DFT results

Within DFT-r2SCAN, ScMgAuIn in F-43m is found to have a permittivity at 633 nm (ε1) of -0.08 and a permittivity at 633 nm (ε2) of 12. Ac3PtO6 in P2/m was studied in DFT-r2SCAN, where its nearest neighbours (Pt–O) equals 1.99 Å and its nearest neighbours (Ac–O) equals 2.41 Å. Within DFT-r2SCAN, KNaZnP₂O₇ in P2₁/c, no. 14 is found to have a mean phonon frequency (K) of 97 cm-1, a mean phonon frequency (Na) of 210 cm-1, a mean phonon frequency (Zn) of 190 cm-1, a mean phonon frequency (P) of 636 cm-1 and a mean phonon frequency (O) of 509 cm-1. Within PET-OMAD-S (machine-learned potential), SnZn₃Se₂Te₂ in Amm2, no. 38 is found to have a shear modulus (Hill average) of 21.13 GPa, a Young's modulus (Hill average) of 54.92 GPa, a Poisson's ratio (Hill average) of 0.300, a longitudinal speed of sound in a polycrystal of 3.610 km/s, a transverse speed of sound in a polycrystal of 1.931 km/s and an elastic Debye temperature of 214.9 K. Ba₂MgAu in P3m1, no. 156 was studied in MACE-MPA-0 (machine-learned potential), where its elastic constant C44 equals 6.19 GPa, its Poisson's ratio (Hill average) equals 0.275, its longitudinal speed of sound in a polycrystal equals 2.107 km/s, its transverse speed of sound in a polycrystal equals 1.175 km/s and its elastic Debye temperature equals 110.3 K. A N_C-As_C pair in C in Fd3̄m, no. 227 was studied in DFT-r2SCAN, where its binding energy (positive if they attract) (As_C(+1) + N_C(+1) → As_C–N_C(+2)) equals -0.62 eV, its binding energy (positive if they attract) (As_C(+1) + N_C(0) → As_C–N_C(+1)) equals 0.49 eV and its binding energy (positive if they attract) (As_C(+1) + N_C(-1) → As_C–N_C(0)) equals 2.05 eV. Siᵢ in HP3-SiS₂ (Δμ at the growth limit of lowest defect ΔHf) was studied in r²SCAN with HSE06 band edges, where its formation energy with Fermi level in mid gap equals 3.43 eV. CsPtIO₆ in P312, no. 149 was studied in DFT-r2SCAN, where its formation energy equals -0.78 eV/atom. BaMgBiF in P4/nmm, no. 129 was studied in r²SCAN + spin-orbit coupling (remark: The undoped crystal's own electrons and holes change the coefficient by 10 μV/K or more up to 10¹⁸ per cm³ at 900 K, and the second set's often at heavier doping and lower temperature too. Those values hang on the gap, and on giving electrons and holes the same relaxation time. r2SCAN usually makes a gap too narrow. HSE06 gives these bands a gap of 0.90 eV), where its undoped conductivity over relaxation time (600 K) equals 0.0016 ×10¹⁸ per Ω m s and its undoped conductivity over relaxation time (900 K) equals 0.038 ×10¹⁸ per Ω m s. Within DFT-r2SCAN, La₂Ta₂O₇F₂ in C2/m, no. 12 is found to have a distance to the next valence band of 0.15 eV. Within DFT-HSE06, ordered Hf₀.₅Ti₀.₅O₂ in P2/c, no. 13 is found to have a calculated band gap of 4.83 eV. In the lab, Hf0.5Ti0.5O2 (orthorhombic, Pbcn) shows an optical gap of 3.42 eV (nanostructure, nanocrystalline sputtered film, allowed indirect transition, optical transmission). V₂TiZr₂N₅ in R3m, no. 160 was studied in MACE-MPA-0 (machine-learned potential), where its shear modulus (Hill average) equals 107.0 GPa, its Young's modulus (Hill average) equals 278.0 GPa, its elastic constant C11 equals 360.4 GPa, its elastic constant C12 equals 150.2 GPa, its elastic constant C13 equals 171.8 GPa and its elastic constant C33 equals 367.9 GPa. Ti₂MoFe₅B₂ in P4/mbm, no. 127 was studied in DFT-r2SCAN, where its quadrupole coupling size (Mo) equals 1.72 MHz, its highest NQR line (Mo) equals 0.516 MHz, its field gradient Vzz (B) equals -0.10 ×10²¹ V/m², its field gradient's asymmetry (B) equals 0.08, its quadrupole coupling size (B) equals 0.097 MHz and its highest NQR line (B) equals 0.048 MHz. Within DFT-r2SCAN, YMgCu₄ in F4̄3m, no. 216 is found to have a rms displacement along one axis at 298 K (Y) of 0.085 Å, a rms displacement along one axis at 298 K (Mg) of 0.097 Å and a rms displacement along one axis at 298 K (Cu) of 0.088 Å. Ti2TaSe6 in P-31m was studied in r²SCAN+rVV10, where its permittivity at 633 nm (ε1) equals 0.31 and its permittivity at 633 nm (ε2) equals 8.5. Within r²SCAN with HSE06 band edges, Ga vacancy in GaAl2N3 in Cm (site 2a at 0.33 0 0.66) is found to have a zero phonon line (electron capture at charge 0) of 2.70 eV, a relaxation energy (electron capture at charge 0) of 0.48 eV, a mean phonon energy (electron capture at charge 0) of 69 meV, a lower bound on the Huang Rhys factor (electron capture at charge 0) of 6.9, a classical barrier to nonradiative capture (electron capture at charge 0) of 2.58 eV and an emission peak if radiative (electron capture at charge 0) of 2.22 eV. Within DFT-r2SCAN, Ti₄Rh₂In₅ in P2/m, no. 10 is found to have a nearest neighbours (Ti–Rh) of 2.56 Å, a nearest neighbours (Rh–In) of 2.80 Å and a nearest neighbours (Ti–In) of 2.97 Å. Within DFT (LDA), C₁₂H₁₄Cl₂N₂O₈ in P1̄, no. 2 (at 4.5 GPa) is found to have a calculated band gap of 3.17 eV. Within DFT-r2SCAN, Ca₂Au₅Sn in I4mm, no. 107 is found to have an absorption of a small sphere in water (400 to 700 nm) of 24 μm²/μm³ and an absorption of a small sphere in water (700 to 1350 nm) of 4.0 μm²/μm³. VNi₆Pt₅ in Immm, no. 71 was studied in r²SCAN + spin-orbit coupling, where its magnetic anisotropy constant equals 2.15 MJ/m³, its magnetic anisotropy energy equals 0.29 meV per magnetic atom, its magnetic anisotropy field equals 21 T, its magnetic hardness parameter equals 6.27, its bound on the energy product equals 14 kJ/m³ and its spin magnetisation equals 0.26 T. Within r²SCAN+D3(BJ), beta-GaSe in P6₃/mmc, no. 194 (+2% equibiaxial strain in (101̄0)) is found to have a volume of 25.4 Å³/atom. Measurements on unstrained GaSe (P63/mmc) find a volume of 24.24 Å³/atom (diffraction). Mg₇Si₄O₁₄(OH)₂ in C2, no. 5 was studied in HSE06+D3, where its bulk modulus equals 155 GPa. Experimentally, Mg1.75SiH0.5O4 (alloy, hydrous wadsleyite, Imma) has a bulk modulus of 153 GPa (single crystal, 298 K, K0' fixed at 4, X-ray diffraction). a La₄GeSe₃(001) slab in I4/mmm, no. 139 (top layer La₂GeSe, then La₂Se₂) was studied in r²SCAN+rVV10, where its work function equals 2.94 eV. Within DFT-HSE06, Y₄PAsSb₂ in P2/m, no. 10 (remark: doubtful: it includes the strain energy of another functional's geometry) is found to have a formation energy of -1.59 eV/atom.